- BaPd2GeSi [Cc]: r²SCAN density 6.68 g/cm³, cohesive energy 4.49 eV/atom, states at Fermi level 0.343 per eV per atom
- MgHfPd2Cu2Al2 [P-4m2, no. 115]: r²SCAN colour CIELAB (L*) 78, colour CIELAB (a*) 0.00, colour CIELAB (b*) 10, colour CIELAB (C*) 10
- UAsP [P4/nmm, no. 129]: r²SCAN volume 21 Å³/atom
- Mo6Os7Pt2N3 [Cm, no. 8]: r²SCAN volume 13 Å³/atom
- YMn2Cu2As2Te2 [P-3m1]: r²SCAN formation energy -0.6 eV/atom
- 4H-SiC [P63mc], Cl on C's site, site 2b at 1/3 2/3 0.44: r2SCAN with HSE06 band edges unpaired electrons (charge +3) 0.00, unpaired electrons (charge +2) 1
- BaSi2 (barium disilicide) [Cmmm, no. 65]: r²SCAN volume 25 Å³/atom; vs lab value: BaSi2 (P-3m1): volume = 25.20 Å³/atom (diffraction)
- CuAlTeS [Cc, no. 9], hydrogen in an interstitial position (H_{i}), in the growth that favours it most: r2SCAN with HSE06 band edges formation energy with Fermi level in mid gap 1.55 eV